Computed values

formula  symmetry  case  method  remark  result  measured
rhombohedral Ga4Al3As7  #146  neutral native Al interstitial (Al_i), 42 atoms per supercell  hybrid DFT (HSE06)  -  theoretical widest gap near the Fermi level 0.910 eV; theoretical gap between filled and empty levels 0.000 eV  -
B3PAsSb  Cm  neutral Sb vacancy, 36-atom cell  HSEsol  -  theoretical widest gap near the Fermi level 0.236 eV; theoretical gap between filled and empty levels 0.201 eV; net spin moment of the cell 1 μB; largest spin moment on one atom 0.283 μB  -
monoclinic In3GaAl2As6  #6  -  hybrid DFT (HSE06)  -  theoretical widest gap near the Fermi level 1.164 eV; theoretical gap between filled and empty levels 1.164 eV  -
ScIn2AlN4  R-3m  neutral Al-on-In antisite, 32-atom cell  RS-DDH  -  theoretical widest gap near the Fermi level 2.692 eV; theoretical gap between filled and empty levels 2.692 eV  -
orthorhombic Cu2CdSiS4  #31  substitutional Co on the Cd site (Co_Cd), sublattice concentration 1/4  DD-r2SCANH  -  theoretical widest gap near the Fermi level 2.365 eV; theoretical gap between filled and empty levels 2.365 eV; net spin moment of the cell 3 μB; largest spin moment on one atom 2.584 μB  undoped Cu2CdSiS4 (wurtz-stannite, Pmn21): band gap 2.45 eV (300 K, indirect)
MgSb2P2O10  P1  -  N12-SX  -  theoretical widest gap near the Fermi level 4.181 eV; theoretical gap between filled and empty levels 4.181 eV  -
Cs3FeBr5  I4/mcm  Bi substituting for Fe, 1 in 4  DFT-PBEsol  -  theoretical widest gap near the Fermi level 1.343 eV; theoretical gap between filled and empty levels 0.000 eV  -
chalcopyrite magnesium silicon diphosphide  #122  substitutional Nb on the Si site (Nb_Si), sublattice concentration 1/10  DD-RSH-CAM  doubtful  theoretical widest gap near the Fermi level 1.534 eV  undoped MgSiP2 (chalcopyrite, I-42d): band gap 2.34 eV (UV-vis-NIR transmittance)
triclinic In7GaGeP7  #1  near pair  hybrid DFT (HSE06)  -  theoretical widest gap near the Fermi level 0.234 eV; theoretical gap between filled and empty levels 0.000 eV  -
HPN2  P212121  -  DFT-PBEsol  -  theoretical widest gap near the Fermi level 4.751 eV; theoretical gap between filled and empty levels 4.751 eV  -
MgZn3SSe3  Cm  Sb substituting for Mg, 1 in 4  r2SCAN+rVV10  doubtful: the moment doesn't fit the electron count, so bands are partly filled on this k-mesh  theoretical widest gap near the Fermi level 0.509 eV; theoretical gap between filled and empty levels 0.000 eV  -
rhombohedral CsCeS2  #166  substitutional Se on the S site (Se_S), sublattice concentration 1/14  hybrid DFT (HSE06)  doubtful  theoretical widest gap near the Fermi level 2.406 eV  -
tetragonal barium manganese tungstate  #139  substitutional Ta on the W site (Ta_W), sublattice concentration 1/4  HISS  not the ground state; doubtful  theoretical widest gap near the Fermi level 1.947 eV  -
tetragonal K3NO3  #108  substitutional Sr on the K site (Sr_K) (6-fold site), 16.7% Sr doping  hybrid DFT (HSE06)  doubtful  theoretical widest gap near the Fermi level 1.574 eV  -
orthorhombic MgP2  #64  substitutional Pb on the P site (Pb_P) (3-fold site), sublattice concentration 1/48  hybrid DFT (HSE06)  -  theoretical widest gap near the Fermi level 0.475 eV; theoretical gap between filled and empty levels 0.475 eV; net spin moment of the cell 1 μB; largest spin moment on one atom 0.157 μB  -
Sn2GeS2Se4  C2/m  -  RS-DDH  -  theoretical widest gap near the Fermi level 1.009 eV; theoretical gap between filled and empty levels 1.009 eV  -
trigonal dimagnesium silicate  #164  substitutional C on the O site (C_O) (site 1 of 2), sublattice concentration 1/24  MGGAC  -  theoretical widest gap near the Fermi level 2.908 eV; theoretical gap between filled and empty levels 2.908 eV  undoped Mg2SiO4 (forsterite, Pnma): band gap 7.8 eV
monoclinic KH3Cu2P2O8F2  #12  neutral native F interstitial (F_i), 36 atoms per supercell  hybrid DFT (HSE06)  doubtful  theoretical widest gap near the Fermi level 1.903 eV  -
triclinic ordered Cd0.5Hg0.5C2N2Se2  #1  substitutional I on the Se site (I_Se), sublattice concentration 1/8  DSH  -  theoretical widest gap near the Fermi level 1.732 eV; theoretical gap between filled and empty levels 1.672 eV; net spin moment of the cell 1 μB; largest spin moment on one atom 0.324 μB  -
orthorhombic ordered Sc0.25Ga0.5Al0.25N  #65  -  hybrid DFT (HSE06)  -  theoretical widest gap near the Fermi level 1.648 eV; theoretical gap between filled and empty levels 1.648 eV  -
CaPdF5  C2/c  O substituting for F (site 1 of 3), 10% O  HISS  doubtful  theoretical widest gap near the Fermi level 3.035 eV  -
triclinic ordered Hg0.5Zn0.5Te  #1  neutral Te vacancy (V_Te) (site 1 of 6), 24 atoms per supercell  hybrid DFT (HSE06)  -  theoretical widest gap near the Fermi level 1.318 eV; theoretical gap between filled and empty levels 1.318 eV  -
Mg2ScBiO6  R3  Sb substituting for Bi, 1 in 4  hybrid DFT (HSE06)  -  theoretical widest gap near the Fermi level 3.704 eV; theoretical gap between filled and empty levels 3.704 eV  -
monoclinic CuIn5Se8  #5  -  DFT (r2SCAN)  -  theoretical widest gap near the Fermi level 0.368 eV; theoretical gap between filled and empty levels 0.368 eV  CuIn5Se8 (phase not stated): optical gap 1.32 eV (ordered vacancy compound)
monoclinic Sn7Si5  #6  -  HSE12s  -  theoretical widest gap near the Fermi level 0.543 eV; theoretical gap between filled and empty levels 0.543 eV  -
Al3N2P  Cm  neutral P vacancy (site 1 of 2), 36-atom cell  GW (G0W0 from r2SCAN)  -  theoretical widest gap near the Fermi level 0.839 eV; theoretical gap between filled and empty levels 0.839 eV  -
monoclinic AuGaSe2  #9  neutral Se vacancy (V_Se) (site 2 of 2), 32 atoms per supercell  hybrid DFT (HSE06)  -  theoretical widest gap near the Fermi level 1.376 eV; theoretical gap between filled and empty levels 1.376 eV  -
Mg3IrO6  R-3  -  DFT (r2SCAN)  not the ground state  theoretical widest gap near the Fermi level 0.459 eV; theoretical gap between filled and empty levels 0.459 eV  -
Ga2Al5P5As2  Cm  -  DFT-PBEsol  -  theoretical widest gap near the Fermi level 1.247 eV; theoretical gap between filled and empty levels 1.247 eV  -
Rb2Mn3S4  C2/m  neutral Mn vacancy (site 1 of 2), 36-atom cell  r2SCANh  not the ground state  theoretical widest gap near the Fermi level 1.515 eV; net spin moment of the cell 53 μB; largest spin moment on one atom 4.394 μB  -
BaMg2O3  Immm  Br substituting for O (6-fold site), 3.7% Br  hybrid DFT (HSE06)  -  theoretical widest gap near the Fermi level 4.555 eV; theoretical gap between filled and empty levels 0.000 eV  -
triclinic Ga7N2P3As2  #1  substitutional O on the N site (O_N) (site 2 of 2), sublattice concentration 1/4  hybrid DFT (HSE06)  -  theoretical widest gap near the Fermi level 0.494 eV; theoretical gap between filled and empty levels 0.000 eV  -